{"formula": "BaPbSn2O6", "sg": "Amm2, no. 38", "xc": "r2SCAN", "remark": "doubtful", "volume per atom [Å³/atom]": 14.0}
{"formula": "C15 GdFe2", "sg": "Fd-3m", "xc": "optB88-vdW", "volume per atom [Å³/atom]": 15.9}
{"formula": "Zr2TaS5Te", "sg": "Cm, no. 8", "case": "(001) biaxial strain, ε = +1%", "xc": "rVV10", "volume per atom [Å³/atom]": 24.0}
{"formula": "zinc-blende HgTe", "case": "under an applied pressure of 1 GPa", "xc": "AM05", "volume per atom [Å³/atom]": 34.5, "expt.": "HgTe (F-43m) at ambient pressure: volume = 33.70 Å³/atom (diffraction)"}
{"formula": "WMo4", "sg": "I4/m, no. 87", "xc": "r2SCAN", "volume per atom [Å³/atom]": 15.7}
{"formula": "Si2GeSn", "sg": "Ama2, no. 40", "xc": "r2SCAN", "volume per atom [Å³/atom]": 24.2}
{"formula": "In5PAsSb3", "sg": "R3m, no. 160", "xc": "HSE06", "volume per atom [Å³/atom]": 31.8}
{"formula": "Rb3SbSe4", "sg": "I-43m, no. 217", "xc": "r2SCAN", "volume per atom [Å³/atom]": 36.3}
{"formula": "TiNbRu2", "sg": "P4/mmm, no. 123", "xc": "revTPSS", "volume per atom [Å³/atom]": 15.0}
{"formula": "GeSi5", "sg": "P3m1", "case": "-1.5% biaxial strain in the (0001) plane", "xc": "SCAN+rVV10", "volume per atom [Å³/atom]": 19.8}
{"formula": "Li3CuGa4Si8O24", "sg": "C2, no. 5", "xc": "HSE06", "volume per atom [Å³/atom]": 10.3}
{"formula": "HfNb", "sg": "Fd-3m", "xc": "HSE06", "volume per atom [Å³/atom]": 20.1}